Calculated properties

With EAM (force field), we obtain for cubic CuAl in Pm-3m ((001) in-plane biaxial strain of +2.4%, no out-of-plane cell relaxation) (remark: without LO-TO splitting) a top zone-centre optical mode of 328 cm⁻¹.

Calculations on Sr6TiIr2O12 in C2/m with r²SCAN (remark: has imaginary modes; without LO-TO splitting) yield a top zone-centre optical mode of 827 cm⁻¹.

Calculations on hexagonal NbAu2 in P6/mmm (pressurized to 12 GPa) with vdW-DF-cx (remark: without LO-TO splitting) yield a top zone-centre optical mode of 199 cm⁻¹.

Calculations on orthorhombic S (elemental sulfur) in Cmme (pressurized to 4 GPa) with rev-vdW-DF2 (remark: without LO-TO splitting) yield a top zone-centre optical mode of 722 cm⁻¹. Experiment gives S (Fddd) at ambient pressure a highest zone-centre phonon of 477 cm⁻¹ (the highest of the modes with A_g symmetry, below 20 K, by vibrational spectroscopy).